DFT results

anisotropic Eliashberg theory in r²SCAN predicts that orthorhombic SrSi6 (#63) has a superconducting temperature by anisotropic Eliashberg theory in r2SCAN, with any correction for spin-orbit coupling of 1.2 K.

r2SCAN meta-GGA gives rhombohedral Ti2Mn3Fe (#166) an energy of formation of -0.10 eV per atom.

r²SCAN+U predicts that rhombohedral MnSnO3(11-23) (#161) (Sn termination above O and, on the other side, Mn termination above O) has a mean surface energy of 1.18 J/m² and a mean tensile surface stress averaged over directions of 2.1 N/m.

r²SCAN+rVV10 shifted to the HSE06 gap predicts that orthorhombic SrSb2S4 (#63) has a refractive index at long wavelengths of 3.71, an electronic permittivity of 13.8, a refractive index at 589 nm of 4.34, a birefringence at long wavelengths of 0.547, a birefringence at 589 nm of 0.209 and an onset of direct absorption at 1 per μm of 0.96 eV.

HSE06 hybrid DFT gives monoclinic Sc2BrCl3 (#12) a theoretical band gap of 0.78 eV.

r2SCAN meta-GGA gives cubic Ag3Sn2Ge3P6(1 1 0) (#217) a surface energy of 0.82 J/m².

HSE06 hybrid DFT predicts that a vacancy–vacancy defect pair (VO–VO) in wurtzite ZnO (#186) (remark: v_O–v_O(+4) may not be converged) has a net spin moment (charge +4) of 0 μB.

r²SCAN+rVV10 gives monoclinic La4SnAs2S (#10) a reflectance (450 nm) of 31 %, a reflectance (550 nm) of 32 %, a reflectance (633 nm) of 31 % and a reflectance (650 nm) of 31 %.

r²SCAN+rVV10 gives orthorhombic La4InBiN (#63) a volume of 30.4 Å³ per atom.

r²SCAN+rVV10 predicts that orthorhombic CaYAuTe3 (#63) has a mean Bader basin volume (Ca) of 15.3 Å³, a mean Bader basin volume (Y) of 16.1 Å³, a mean Bader basin volume (Au) of 25.7 Å³ and a mean Bader basin volume (Te) of 38.6 Å³.

r2SCAN meta-GGA gives hexagonal CaNi6Si4 (#187) a mean interband ε2 from 800 to 2500 nm of 38.

r²SCAN+rVV10 gives monoclinic RbPb2LaBr8 (#10) a theoretical band gap of 3.32 eV.

r2SCAN meta-GGA predicts that tetragonal InGeSbO6 (#102) (absolute temperature 600 K) has a frequency below which heat is carried (50%) of 87 cm-1 and a frequency below which heat is carried (90%) of 225 cm-1.

HSE06 hybrid DFT gives orthorhombic GeIr2O6 (#51) a volume of 10.2 Å³ per atom.

AM05 predicts that calcite-type VBO3 has a theoretical band gap of 0.00 eV.

HSE06+D3 predicts that orthorhombic C6H11NO2 (#33) has a volume of 7.7 Å³ per atom.

r2SCAN meta-GGA predicts that hexagonal YH3 (#185) has a theoretical band gap of 0.14 eV. In the lab, YH3 (P63cm) shows an optical gap of 2.66 eV (at room temperature, by optical transmission, on an epitaxial film).

r2SCAN meta-GGA gives rhombohedral CsNa2LaI6 (#146) a lowest optical phonon at the zone centre (negative if imaginary) of 25.61 cm⁻¹, a mean electronic relative permittivity of 3.229, a long-wavelength refractive index (mean over directions) of 1.797 and a birefringence (extraordinary less ordinary index) of -0.003.

r²SCAN with spin–orbit coupling gives orthorhombic FeCo6Rh (#38) a spin magnetisation of 1.91 T.

DFT (PBEsol) gives monoclinic Y5SiTe5 (#12) a volume of 29.6 Å³ per atom.

SCAN predicts that tetragonal Sr2ZnSn2OS6 (#113) has a lattice constant a of 9.659 Å and a lattice constant c of 6.335 Å. When it is measured, a = 9.664, c = 6.33 Å (tetragonal).

DFT (PBEsol) gives orthorhombic ScIn2AlN4 (#25) a volume of 11.2 Å³ per atom.

Boltzmann equation in PET-OMat, on a structure that the potential relaxed and DFT didn't gives HoS2 (P-1) (temperature: 300) a share of the lattice thermal conductivity that is tunnelling between modes at 300 K by the Boltzmann equation in a learned potential of 3.15 %, a share of the heat-carrying phonons' scattering that is by four-phonon collisions at 300 K by the Boltzmann equation in a learned potential of 9.2 %, a free path beyond which half of the heat is carried at 300 K by the Boltzmann equation in a learned potential of 25.8 nm, a lattice thermal conductivity along a at 300 K by the Boltzmann equation in a learned potential of 3.40 W/(m K), a lattice thermal conductivity along b at 300 K by the Boltzmann equation in a learned potential of 3.97 W/(m K) and a lattice thermal conductivity along c at 300 K by the Boltzmann equation in a learned potential of 2.89 W/(m K).

r2SCAN meta-GGA gives alpha-Y2NCl3 (absolute temperature 300 K) a median free path (heat carriers) of 4.0 nm, a median speed (heat carriers) of 2.3 km/s and a median lifetime (heat carriers) of 1.8 ps.

r²SCAN and r²SCAN+rVV10 predicts that rhombohedral KSmTe2 (#166) has a static permittivity of 12.5.

HSE06 hybrid DFT gives SbAsP2 (Cm) a theoretical least direct gap of 0.49 eV, a theoretical band gap with spin-orbit coupling of 0.41 eV and a theoretical least direct gap with spin-orbit coupling of 0.48 eV.

DFT (PBEsol) gives Ba3STe2 (P-3m1) a lowest optical phonon at the zone centre (negative if imaginary) of 56.26 cm⁻¹, a mean electronic relative permittivity of 6.023 and a long-wavelength refractive index (mean over directions) of 2.454.

DFT (PBEsol) predicts that BaPtAs2O8 (C2/m) has a lowest optical phonon at the zone centre (negative if imaginary) of 45.69 cm⁻¹, a mean electronic relative permittivity of 4.141 and a long-wavelength refractive index (mean over directions) of 2.035.

r2SCAN meta-GGA gives rhombohedral Pb4SnSe2Te3 (#160) (under biaxial strain of -3% in the (0001) plane) (remark: without LO-TO splitting) a top optical phonon of 147 cm⁻¹.

r²SCAN+rVV10 with HSE06 band edges predicts that a Se antisite on the Mo site (SeMo) in hexagonal W2MoSe6 (#187) has a transition level above valence band (+1/0) of 0.15 eV, a transition level below conduction band (+1/0) of 1.38 eV, a transition level above valence band (0/-1) of 0.70 eV, a transition level below conduction band (0/-1) of 0.83 eV, a transition level above valence band (-1/-2) of 1.27 eV and a transition level below conduction band (-1/-2) of 0.26 eV.

r2SCAN meta-GGA gives tetragonal LaNbS4 (#88) a volume of 25.0 Å³ per atom.

r2SCAN meta-GGA gives tetragonal Mg5In2Sn (#139) a unscreened plasma energy of free electrons of 7.29 eV, a least unscreened plasma energy over polarisations of 6.66 eV, a lowest plasmon of 11.90 eV, a plasmonic quality −ε1/ε2 at 633 nm of 0.96, a sunlight absorbed by an opaque piece of 20 % and a daylight through a 10 nm film of 14 %.